Calculated properties

According to r2SCAN+rVV10, amorphous Al72Ti19Mg9 oxide (remark: a learned potential made the glass; this method failed its lab check; its conductivities tend to be low) has a κ_AF(600 K) of 1.74 W/mK.
At the r2SCAN+rVV10, without spin-orbit coupling, averaged at 300 K, over all directions level, AgC4N3 (Ima2) shows a ⟨m_h*⟩ of 2.31 m_0.
At the r²SCAN level, HfZrBiP (P6_3mc) shows an imaginary part of the dielectric constant due to interband transitions at 3 eV of 16 and an imaginary part of the dielectric constant due to interband transitions at 5 eV of 8.7.
According to r2SCAN+rVV10, SiBaLaAlOxNy glass (Si:Ba:La:Al = 66:20:8:6, O:N = 83:17) (remark: a learned potential made the glass) has a mass density of 3.692 g/cc, a Young's modulus of 77.286 GPa, a ⟨CN_cation⟩ of 5.022, a mean bond length of 2.140 Å and an energy of formation ΔE_f of -2.808 eV atom⁻¹.
According to r²SCAN, Ti2N (P-3m1) (remark: the magnetic order is undecided) has a largest local moment of 0.11 μB, a J_s of 0.14 T, an abs(P(E_F)) of 31 % and an energetic preference for ferromagnetism over the lowest-lying alternative ordering of 3.2 meV per magnetic atom.
According to PET-OMat-S (machine-learned potential), Fe5Sn (P4/mmm) has a ΔH_f of 0.12 eV atom⁻¹.
According to r2SCAN+rVV10, Fm-3m Pb(110) on Cmc21 Ag2GeS3(100) has a smallest cross-interface atomic separation of 2.92 Å and an interfacial dipole of -0.907 eV.
At the B1WC level, delafossite CuGaO2 (R-3m) shows a calculated band-gap energy of 2.30 eV. Measurements on CuGaO2 (R-3m) find a band gap of 2.55 eV (powder, optical absorption).
At the r2SCAN+rVV10 level, Ba2ScBi2 (Ibam) shows an average Ba Bader charge of 1.24 e, an average Sc Bader charge of 1.28 e and an average Bi Bader charge of -1.88 e.
At the r2SCAN+rVV10 level, CsNaHfS3 (Cmcm) shows a volume per atom of 28.1 Å^3/atom.
According to r²SCAN, CrMn2Zn (P4/mmm) has a real dielectric function ε_1(633 nm) of -0.13 and an imaginary part of the relative permittivity at 633 nm of 14.
At the r2SCAN+rVV10 level, Pd2Si(11-21) [P-62m] on an AlSb(110) [F-43m] substrate (remark: this method failed a lab check: work of separation) shows an interfacial work of separation of 1.40 J m⁻².
At the PBE0 level, Tl4CdI6 (P4/mnc) shows a calculated band-gap energy of 3.52 eV. In experiments on it, the band gap is 2.8 eV.
According to r²SCAN, Mg2ZnO3 (Immm) has a net magnetic moment μ of 0.00 μB per atom.
According to r2SCAN+rVV10 with HSE06 band edges, C_Sb in Ga4GeSb2Te (I-42m) (defect formation energy minimized over growth conditions) has an E_f(q = 0, E_F = E_VBM) of 2.19 eV and an E_f(q = -1, E_F = E_VBM) of 2.21 eV.
According to r2SCAN+rVV10, RbMo3Te3 (P63/m) has a VLT (10 nm film) of 35 %, a width of the hyperbolic region of 0.31 eV and a mean imaginary dielectric constant ε₂ due to interband transitions at wavelengths of 800 to 2500 nm of 1.6.
According to r²SCAN, amorphous Hf61Ti19Si12Ta8 oxide (remark: a learned potential made the glass) has a static relative permittivity ε_r of 15.921.
At the r²SCAN level, KScH2As2O8 (C2/c) (at 300 K) shows a phonon frequency below which 50% of the heat is carried of 77 cm^-1 and a phonon frequency below which 90% of the heat is carried of 343 cm^-1.
According to r2SCAN with HSE06 band edges, Zr_i in pyrochlore-type La2Zr2O7 (remark: further charges may be stable) has a transition level (2+/2−) above E_v of 4.36 eV and a transition level (2+/2−) below E_c of 1.24 eV.
At the r²SCAN level, Tl2AgCuF8 (P-1) shows an absolute local spin moment on Cu including SOC of 0.69 μB.
According to r²SCAN, the Ca 2p photoelectron line of CaSn2O3 (Pnma) (reference: calcium, in space group 225) has a binding energy relative to the valence band maximum of 344.99 eV, a shift in binding energy of -1.21 eV, an initial-state contribution to the core-level shift of -3.53 eV and a final-state screening contribution to the chemical shift of 2.32 eV.
At the r²SCAN level, ordered Ba0.5Ca0.5Mo2O4 (Amm2) (+1.2% [001] uniaxial strain) shows a volume per atom of 11.9 Å^3/atom.
At the r2SCAN+rVV10 shifted to the HSE06 gap level, AgAuBr2Cl2 (C2/c) shows a static index of refraction (electronic only) of 2.43, an electronic dielectric constant of 5.89, a n(589 nm) of 3.11, a static electronic birefringence of 0.331, an optical birefringence at 589 nm of 0.627 and an E_onset (direct absorption, α = 1/μm) of 1.96 eV.
According to r²SCAN, BaCa2LaNi (P4/mmm) has a wavelength of the reflectance dip of 660 nm and a reflectance at the dip of 53 %.